Within r2SCAN+rVV10, Cs₄RuO₄ (C2/m) is found to have an elastic tensor component C46 of -2.6 GPa.

Within r²SCAN, CsGa₂P₅O₁₆ (Pc) is found to have a volume per atom of 13.6 Å3/atom. In the lab, it shows a volume of 13.57 Å³/atom (diffraction).

Within r²SCAN, BaSm2MnHPO2F2 (R3m) is found to have a shear modulus of 40 GPa and a Young's modulus of 103 GPa.

Within r²SCAN, Zr₅Ge₂Sb (I4/mcm) is found to have a nearest-neighbour Zr–Ge distance of 2.77 Å and a nearest-neighbour Zr–Sb distance of 3.00 Å.

The Al_In defect in B2 RhIn (1 out of 16) was studied in PBEsol, where its D(E) averaged from about 0.4 eV below to about 0.4 eV above EF equals 0.506 states/eV per atom.

the orthorhombic Cu₂SnTe₃ (101)/fluorite-type NiSi₂ (111) interface was studied in r2SCAN+rVV10, where its work of separation per unit area equals 1.13 J/m2, its closest atomic contact across the interface equals 2.40 Å and its ΔΦ (film relative to the substrate) equals -0.14 eV.

(C₄H₈N₁₀)Cl₂·2H₂O (P1̄) was studied in r2SCAN+rVV10, where its elastic tensor component C45 equals 5.9 GPa, its elastic tensor component C46 equals 3.3 GPa and its elastic tensor component C56 equals 1.9 GPa.

Within HSE06, a (001)-oriented Sr₃SiO surface (Pnma) (3.5-Å-thick slab) is found to have a mean nearest-neighbour (NN) spacing of 2.569 Å, a geometric slab thickness excluding atomic radii of 2.137 Å and a minimum nearest-neighbour distance of 2.408 Å.

Mg₈Ni₂Rh (C2/m) was studied in r²SCAN, where its N(EF) equals 0.39 per eV per atom.

a largely disordered CaPt electrode on a-ZrO₂, with 2 O/nm² at the interface was studied in r2SCAN with HSE06 band edges (remark: a learned potential made the glass; doubtful), where its hole Schottky barrier equals 4.266 eV.

Cs₃SbSe₃ (P2₁3) was studied in r2SCAN+rVV10, where its formation energy per atom equals -1.16 eV per atom.

Within r²SCAN, a VPd₂/ZnO (101̄0) Schottky junction is found to have an interface energy per unit area of 0.55 J/m2.

Within r²SCAN, CaYGa₄ (I4̄m2) is found to have a reflectivity (450 nm) of 41 %, a reflectivity (550 nm) of 42 %, a reflectivity (633 nm) of 45 % and a reflectivity (650 nm) of 45 %.

Within r²SCAN, the (11-23) surface of ZnIn2GeO6 (R3) is found to have a surface energy γ of 1.36 J/m2.

Within r²SCAN, SrY₂O₄ (Fd3̄m) is found to have a ΔE_hull of 26 meV atom⁻¹, a cohesive energy per atom of 6.66 eV per atom and a calculated density of 4.68 g/cc. When SrY2O4 (Pnma) is measured, the density is 5.28 g/cm³ (polycrystal, 298 K, 98.8% dense, geometric measurement).

Ca₃YPd₄ (P4/mmm) was studied in r²SCAN, where its ε2 at 3 eV excluding the intraband (Drude) term equals 5.1 and its ε2 at 5 eV excluding the intraband (Drude) term equals 5.1.